Computed values

Formula & Space group & Theory & Result & measured \\
\hline
RbTiF4 & P4/mmm, No. 123 & HSE06 & calculated min. direct gap 3.34 eV; density 3.34 g/cc & - \\
CaAl2Si2-type BaCd2As2 & P-3m1 & HSE06 & calculated min. direct gap 0.92 eV & band gap = 0.4 eV (CaAl2Si2-type trigonal, ceramic, four-probe electrical resistivity versus temperature) \\
Na2Cr2O7 & C2/m & B3LYP & calculated min. direct gap 4.38 eV; density 2.57 g/cc & Na2Cr2O7 (P-1): density = 2.52 g/cm³ (286 K) \\
LuBiTeS2 & R3m & HSE06 & calculated min. direct gap 1.82 eV & - \\
Ca3Zr2Ta2O12 & R3, No. 146 & HSE06 & calculated min. direct gap 5.04 eV; density 5.69 g/cc & - \\
LiGe2VO6 & C2/c, No. 15 & r2SCAN+U+rVV10 & calculated min. direct gap 1.72 eV & - \\
Fe(OH)3 & R-3, No. 148 & HSE06 & calculated min. direct gap 4.11 eV; density 3.27 g/cc & Fe(OH)3 (phase not stated): density = 3.12 g/cm³ \\
K3BeF5 & P-43m, No. 215 & HSE06 & calculated min. direct gap 7.87 eV; density 2.36 g/cc; ΔE vs. competing phases 24 meV/atom & - \\
ilmenite-type MgGeO3 & R-3 & HSE06 & calculated min. direct gap 6.08 eV & MgGeO3 (Pbca): optical gap = 5.68 eV (polycrystal, 295 K, diffuse reflectance) \\
cubic CaTiO3 & Pm-3m, No. 221 & r2SCANh & calculated min. direct gap 3.66 eV; density 3.98 g/cc; ΔE vs. competing phases 63 meV/atom & CaTiO3 (Pnma): density = 4 g/cm³; CaTiO3 (orthorhombic perovskite, Pnma): smallest direct gap = 3.5 eV (Gamma-Gamma, approximate) \\
FeAlSb2O8 & P2/m, No. 10 & r2SCAN+U & calculated min. direct gap 2.44 eV & - \\
NaMgF3 & P4/mbm, No. 127 & HSE06 & calculated min. direct gap 8.98 eV & - \\
La2O3Te & Immm, No. 71 & HSE06 & calculated min. direct gap 1.81 eV & - \\
ordered Na0.5Li1.5ZrN2 & P-3m1, No. 164 & HSE06 & calculated min. direct gap 2.66 eV & - \\
Rb2PtSe2 & Immm, No. 71 & HSE06 & calculated min. direct gap 2.69 eV & - \\
Be3Al4O9 & Cm, No. 8 & HSE06 & calculated min. direct gap 8.27 eV & - \\
ZnSi2O5 & Cmme, No. 67 & r2SCAN & calculated min. direct gap 4.98 eV & - \\
LuGeF7 & P21, No. 4 & HSE06 & calculated min. direct gap 8.28 eV & - \\
GaOBr & Pmmn, No. 59 & r2SCAN & calculated min. direct gap 3.43 eV & - \\
La2GeI2 & R-3m, No. 166 & HSE06 & calculated min. direct gap 0.79 eV & - \\
PbHfF6 & R-3, No. 148 & HSE06 & calculated min. direct gap 7.46 eV & - \\
NaBrF4 & I4/mcm, No. 140 & r2SCAN & calculated min. direct gap 3.55 eV & - \\
CsLiCoF4 & F-43m & r2SCAN & calculated min. direct gap 2.65 eV & - \\
double perovskite Ca2CoTeO6 & - & r2SCAN & calculated min. direct gap 1.64 eV & - \\